Simulation summary

| formula | symmetry | system | observed | functional | V/N [Å³/atom] |
|---|---|---|---|---|---|
| GaAsCl$_{8}$ | No. 216 | - | - | r2SCAN+D4 | 29.1 |
| indium aluminum nitride In$_{2}$AlN$_{3}$ | No. 156 | - | - | GGA-PBEsol | 13.8 |
| rock-salt BaS | No. 225 | - | volume 32.58 Å³/atom (diffraction) | r²SCAN | 33.2 |
| ordered Mg$_{0.5}$Zn$_{0.5}$O | No. 115 | - | - | rigid-ion Morse (force field) | 11.9 |
| potassium zirconium selenide KZr$_{2}$Se$_{4}$ | No. 10 | - | - | GGA-PBE | 29.2 |
| Na2WO4 | Fd-3m | - | volume 13.59 Å³/atom (298 K, diffraction) | r²SCAN | 13.4 |
| KNa$_{2}$BO$_{3}$ | No. 59 | - | volume 13.45 Å³/atom (diffraction) | r²SCAN | 13.2 |
| Zr$_{4}$RhCu intermetallic | No. 97 | - | - | r²SCAN | 19.3 |
| magnesium iridium gallium boride Mg$_{2}$Ir$_{5}$GaB$_{2}$ | No. 127 | - | - | r²SCAN | 12.9 |
| sodium barium telluride Na$_{4}$BaTe$_{2}$ | No. 166 | - | - | r2SCAN+rVV10 | 37.9 |
| dysprosium ruthenium boride DyRuB$_{4}$ | No. 65 | - | - | GGA-PBE | 10.2 |
| KTaO3 | Pm-3m | -3% uniaxial strain along [001] | unstrained KTaO3 (Pm-3m): volume 12.69 Å³/atom (298 K, diffraction) | PET-OMAD-S (machine-learned potential) | 12.4 |
| ScAlN2 | P-4m2 | - | - | r²SCAN | 12.4 |
| ordered Mg$_{0.5}$Zn$_{0.5}$Te | No. 115 | +0.5% biaxial strain in the (001) plane | - | PBE+D3 | 31.4 |
| antifluorite Na$_{2}$O | - | at 15 GPa | Na2O (Fm-3m) at ambient pressure: volume 14.25 Å³/atom (diffraction) | GGA-PBEsol | 11.6 |
| CmIrAl | No. 62 | - | - | r²SCAN | 19.6 |
| CuCdBS$_{3}$ | No. 9 | - | - | HSEsol | 16.9 |
| sodium copper antimonide NaCuSb | No. 194 | - | - | r²SCAN | 24.1 |
| Zn$_{2}$SeCl$_{2}$ | No. 119 | - | - | r2SCAN+rVV10 | 23.3 |
| ScTiRhPd intermetallic | No. 216 | - | - | GGA-PBEsol | 15.8 |
| NbV intermetallic | No. 221 | - | - | GGA-PBE | 15.8 |
| silver gold fluoride AgAuF$_{7}$ | No. 74 | - | - | GGA-PBE | 18.5 |
| ZnMoN2 | P63mc | - | - | r²SCAN | 10.5 |
| huntite-type SmAl3(BO3)4 | - | - | - | r²SCAN | 9.1 |